Experimental results

formula, source, cell volume V [Å³]
"LaFeAsO (ZrCuSiAs type, P4/nmm, 8 atoms per cell)", experimental, 142.4
"BaAgAs (P63/mmc, Z = 2, diffraction)", experimental, 163.9
"AgBF5 (P4/n, Z = 2, diffraction)", experimental, 180.1
"LaCu3Ru4O12 (Im-3, Z = 2, 295 K, powder X-ray diffraction)", experimental, 418.1
"ZnV2O4 (I41/amd, Z = 4, 1.8 K, neutron powder diffraction)", experimental, 296.7
"Lu2Sn2O7 (Fd-3m, Z = 8, experimental value quoted from Denisova et al.)", experimental, 1090
"CaIn4Ni (Cmcm, 24 atoms per cell, diffraction)", experimental, 531.2
"Y (α, hcp, P63/mmc, 2 atoms per cell, 298 K, X-ray powder diffraction)", experimental, 66.37